formula; space group; system; method; result; observed
rhombohedral CsGeCl3; R3m; -; DFT-r2SCAN; "density 3.20 g/cm³; energy above competing phases -25 meV/atom; cohesive energy 3.23 eV/atom"; CsGeCl3 (hexagonal): density = 3.15 g/cm³ (298 K)
hexagonal Be3ScB2; P6/mmm, #191; -; DFT-r2SCAN; volume 9.1 Å³ per atom; -
LiZnP; F-43m; -0.5% uniaxial strain along [001]; DFT (LDA); calculated band gap 1.03 eV; unstrained LiZnP (F-43m): band gap = 2.12 eV (95 K)
cubic Ga4Ni3Si3; Im-3m, #229; -; PBEsol, quasi-harmonic to first order; "mean linear thermal expansion at 300 K by PBEsol 13.9 10⁻⁶/K; mean linear thermal expansion from 300 to 1000 K by PBEsol 14.8 10⁻⁶/K; mean Grüneisen parameter at 300 K by PBEsol 1.86; thermal pressure coefficient at 300 K by PBEsol 5.22 MPa/K"; -